hexagonal ordered Ba0.5Ca0.5As in P-6m2, +1% [1-100] uniaxial strain | DFT-LDA | lowest zone-centre optic mode frequency (negative when imaginary): 94.62 1/cm
monoclinic ordered ZnSnSb1.5As0.5 in C2, T = 600 K | r2SCAN+rVV10 | third-order anharmonic force in classically sampled thermal configurations as a percent of the harmonic force: 27 | percent 4-phonon contribution to τ⁻¹ of heat-carrying phonons: 21 | percentage contribution of tunneling to thermal conductivity: 3
MoSe2 (0001)/Mg4Nb2O9 (0001) stack | r2SCAN+rVV10 with HSE06 band edges | valence band offset (film relative to the substrate): 0.86 eV | conduction band offset (film relative to the substrate): -2.98 eV
tetragonal La4CoBi2 in I4/mmm | HSE12 | calculated band gap: 0.0 eV
triclinic ZnIn2TeS3 in P1 | r2SCAN meta-GGA | refractive index for light polarized at θ = 69° from z and φ = 139° from x: 2.511 | refractive index for light polarized at θ = 51° from z and φ = 31° from x: 2.533 | refractive index for light polarized at θ = 47° from z and φ = −109° from x: 2.555
cubic Dy2O3 (dysprosium oxide) in Ia-3 | an optimally tuned hybrid (remark: 4f levels left out) | calculated band gap: 6.3 eV [experiment: band gap 4.9 eV (optical edge)]
orthorhombic RuTa2O7F in Cmmm | r2SCAN meta-GGA | Ru RMS displacement per axis at 298 K: 0.054 Å | Ta RMS displacement per axis at 298 K: 0.052 Å | O RMS displacement per axis at 298 K: 0.082 Å | F RMS displacement per axis at 298 K: 0.094 Å
LaBO3 (101)/Si2N2O (110) stack | r2SCAN+rVV10 with HSE06 band edges | valence band offset (film relative to the substrate): -1.62 eV | conduction band offset (film relative to the substrate): -1.54 eV
CdGa2I6 in R3 | HSE06 hybrid DFT | calculated lowest direct bandgap: 3.09 eV | calculated energy gap including spin-orbit interaction: 2.43 eV | calculated direct gap E_g,dir with spin-orbit coupling included: 2.88 eV
rhombohedral Rh4CuGe2 in R-3m | r2SCAN meta-GGA | EFG tensor eigenvalue V_zz for Cu: 0.24 ×10²¹ V/m² | EFG asymmetry (Cu): 0.00 | Cu quadrupolar coupling constant C_Q (absolute value): 1.28 MHz | highest-frequency Cu NQR line: 0.638 MHz | EFG tensor eigenvalue V_zz for Ge: 0.68 ×10²¹ V/m² | EFG asymmetry (Ge): 0.00
monoclinic Cs3Ac2NpTe6 in C2/m | r2SCAN+rVV10 shifted to the HSE06 gap | calculated absorption onset relative to the band gap: 0.42 eV | E_onset (direct absorption, α = 10/μm): 3.38 eV | direct absorption coefficient at 589 nm: 0.00 per μm | η_max of an ideal 0.5 μm thick solar cell (direct transitions only): 11.1 %
monoclinic AuSbS2 in C2/c | r2SCAN+rVV10 | electron effective mass at 20° from the c axis: 0.20 m₀ | effective mass of electrons along the crystallographic b axis: 1.3 m₀ | m_e* at 20° from the (100) plane normal: 1.3 m₀